DFT results

* InTeCl (indium telluride chloride) (C2/m): r2SCAN+rVV10 net magnetization 0.00 μB per atom
* CsVBr₃ (P6₃/mmc): r2SCAN+U E_f -1.61 eV atom⁻¹
* CuBr (copper monobromide), two-dimensional (2D) nanosheet, on the lattice of CuI: hybrid DFT (HSE06) calculated minimum direct band gap 3.178 eV
* NiSi₂ (nickel disilicide) (Fm3̄m): DFT (r2SCAN) DOS near EF (about ±0.2 eV) 0.271 states/eV per atom, average vF 6.651 10⁵ m/s, direction-averaged Drude plasma frequency 5.350 eV, direction-averaged ρλ 13.86 10⁻¹⁶ Ω m² [lab value: plasma energy 4.6 eV (Drude fit to optical constants)]
* Rb₂AgPdI₅ (P4/mmm): r2SCAN+rVV10 E_f -0.86 eV atom⁻¹
* HfTiN₂ (R3m), on the lattice of HfZrN2: DFT (r2SCAN) DOS near EF (about ±0.2 eV) 0.398 states/eV per atom, average vF 4.730 10⁵ m/s, direction-averaged Drude plasma frequency 4.282 eV, intraband plasma energy for polarisation parallel to the basal plane 4.339 eV, c-axis Drude plasma frequency 4.166 eV, direction-averaged ρλ 13.81 10⁻¹⁶ Ω m²
* Ra₃Al₂Si₂ (Immm): DFT (r2SCAN) net magnetization 0.00 μB per atom
* MnTcI₂Br₄ (C2): r2SCAN+U E_f -0.74 eV atom⁻¹